DFT results

crystal; space group; case; theory; remark; result; measured
Heusler Co2TiSi; -; -; r2SCAN; -; "largest site-resolved magnetic moment 1.17 μB; magnetization 0.50 T; unsigned degree of spin polarisation at EF 100 %; ferromagnetic stabilization energy relative to the lowest competing magnetic order 145 meV per magnetic atom"; saturation moment per atom 0.49 μB (L2_1 Heusler, 5 K, SQUID magnetometry)
NiAgBi4; #123; -; AM05; -; density of electronic states g(E) within roughly 0.2 eV on either side of the Fermi level 0.397 states/eV per atom; -
LuIrSi; Pnma; electrons; r2SCAN with spin–orbit coupling; The undoped crystal's own electrons and holes change the coefficient by 10 μV/K or more up to 10²¹ per cm³ at 300 K, up to 10²¹ at 600 K and up to 10²¹ at 900 K, and the second set's often at heavier doping and lower temperature too. Those values hang on the overlap, and on giving electrons and holes the same relaxation time. HSE06 gives these bands no gap; "thermopower S with 1e+18 carriers/cm³ at 900 K -12 μV K⁻¹; thermopower S with 1e+19 carriers/cm³ at 900 K -12 μV K⁻¹; thermopower S with 1e+20 carriers/cm³ at 900 K -12 μV K⁻¹; thermopower S with 1e+21 carriers/cm³ at 900 K -13 μV K⁻¹"; -
BaScCuSe3; #63; -3% uniaxial strain along [100]; r2SCAN; -; effective mass of electrons 0.64 m_e; -
BaCu2SnSe4; #40; -; r2SCAN+rVV10 shifted to the HSE06 gap; -; "index of refraction along a at a wavelength of 589 nm 3.44; refractive index at 589 nm for light polarized along b 3.16; RI at 589 nm (along c) 3.61"; -
MgCu2SiSSe3; Cm; +1.6% biaxial strain in the (001) plane, other dimensions held; r2SCAN; -; "mh* (harmonic average over directions) 0.515 m_e; E_strain 5.127 meV/atom; avg. in-plane stress (+ = tension) 2.346 GPa"; -
LaTiO2N; #24; -; r2SCAN, of the electrons alone, at long wavelengths; -; "birefringence 0.449; index of refraction (n) 2.777"; -
La2CuAlO6; #148; -; r2SCAN+U; -; average volume per atom 11.3 Å³ per atom; -